DFT results

formula & space group & system & method & remark & result & experiment \\
\hline
(11$\bar{2}$6) rhombohedral LiTaF$_{6}$ surface & R$\bar{3}$, no. 148 & terminated by a half-occupied layer of F over F, a half-occupied layer of F and LiTa & DFT (r2SCAN) & - & shift of the outer F atoms toward the vacuum, relative to the slab midplane 0.14 Å & - \\
monoclinic Rb$_{3}$TbI$_{6}$ & C2, no. 5 & - & hybrid DFT (HSE06) & 4f levels left out & calculated direct band gap 4.63 eV & - \\
C22H22O4 & P-1 & - & r2SCAN+rVV10 & - & bulk modulus B 14 GPa & - \\
trigonal BaCoOsO$_{6}$ & P312, no. 149 & T/K = 300 & r2SCAN+U & - & lattice component of thermal conductivity (κ$_{l}$) 5.4 W m-1 K-1; isotopically pure κ$_{ph}$ 5.5 W m-1 K-1; polycrystalline lattice thermal conductivity (100 nm grain size) 4.1 W m-1 K-1; phonon thermal diffusivity 2.5 mm²/s; C$_{V}$ 2.18 MJ/(m³ K); heat-capacity-weighted anharmonic phonon linewidth as a percentage of frequency 1.4 & - \\
2H-InAs & - & temperature: 300, grain: 50 & r2SCAN+rVV10 & - & c-axis phonon thermal conductivity κ$_{ph}$ at room temperature (Boltzmann transport equation, r²SCAN meta-GGA) 25.26 W m-1 K-1; fraction of lattice thermal conductivity κ$_{L}$ retained in 50 nm grains at room temperature in r2SCAN with van der Waals interactions 23 % & InAs (P63mc): thermal conductivity = 14 W/(m K) (nanostructure, 70 nm, along c, 295 K, 3-omega on suspended single nanowires) \\
awaruite (FeNi$_{3}$) & - & - & r2SCAN+D3 & - & Fe spin moment 3.17 Bohr magnetons; Ni spin moment 0.80 Bohr magnetons & ordered moment = 2.97 μB (for Fe, neutron diffraction), ordered moment = 0.62 μB (Cu3Au type (L1_2), for Ni, 298 K, neutron diffraction and magnetization) \\
tetragonal In$_{5}$Se & P4/mmm, no. 123 & - & DFT (r2SCAN) & - & G-modulus 10.0 GPa; Young's modulus 27.3 GPa; transverse contraction ratio 0.36; D$_{calc}$ 6.89 g/cm^3; incompressibility K 33.3 GPa; universal anisotropy index A^U 1.9 & - \\
tetragonal Ta$_{2}$Nb$_{2}$Re$_{3}$ & I4/mmm, no. 139 & - & DFT (PBEsol) & - & D$_{calc}$ 16.23 g/cm^3; energy relative to competing phases 21 meV atom⁻¹; DOS at E$_{F}$ 0.29 per eV per atom & - \\
tetragonal VCuAl & P4/nmm, no. 129 & - & MACE-MPA-0 (machine-learned potential) & - & lowest Γ-point phonon frequency excluding acoustic modes (imaginary reported as negative) 124.0 cm^-1 & - \\
trigonal TlNpTiO$_{6}$ & P312, no. 149 & - & DFT (r2SCAN) & - & effective mass of holes in the a–b plane 10 mₑ; hole effective mass along c 1.4 mₑ & - \\
Co7NiSi16 & Fm-3m & dilute B solute on Si's site & DFT (r2SCAN) & - & solution enthalpy at the solid solubility limit 1.74 eV; relaxation volume ΔV$_{rel}$ -4.7 Å³ per solute atom & - \\
trigonal Na$_{3}$In$_{3}$SeS$_{5}$ & P31m, no. 157 & - & DD-r2SCANH & - & calculated lowest direct bandgap 3.485 eV & - \\
tetragonal LiAsN$_{2}$ & I$\bar{4}$2d, no. 122 & - & DFT (r2SCAN) & - & lowest Γ-point phonon frequency excluding acoustic modes (imaginary reported as negative) 296.6 cm^-1; ⟨ε$_{∞}$⟩ 4.637; long-wavelength index of refraction (isotropic average) 2.153; birefringence (n$_{e}$ − n$_{o}$) 0.092 & - \\
rocksalt PbTe & - & geometry from r2SCAN plus rVV10 nonlocal correlation & CAM-B3LYP & - & calculated direct band gap 3.32 eV & smallest direct gap = 0.32 eV (rocksalt, 300 K) \\
tetragonal MgIr$_{4}$ZnGa$_{2}$ & P4/mmm, no. 123 & - & DFT (r2SCAN) & - & 5d orbital population per Ir atom (occupied states) 8.3; centre of gravity of the occupied Ir 5d states with respect to the Fermi energy -2.63 eV; 3d orbital population per Zn atom (occupied states) 9.9; centre of gravity of the occupied Zn 3d states with respect to the Fermi energy -7.11 eV; 4s orbital population per Ga atom (occupied states) 1.2; centre of gravity of the occupied Ga 4s states with respect to the Fermi energy -7.77 eV & - \\
beta-Ga$_{2}$O$_{3}$ & - & indium–indium defect pair (In$_{Ga}$–In$_{Ga}$) & hybrid DFT (HSE06) & - & association energy (positive = bound) for Fermi level at the host's own trapped hole's level 0.01 eV; association energy (positive = bound) for Fermi level in the middle of the gap 0.01 eV; association energy (positive = bound) for Fermi level at the conduction band minimum 0.01 eV; association energy (positive = bound) for neutral pair from neutral constituents 0.01 eV & - \\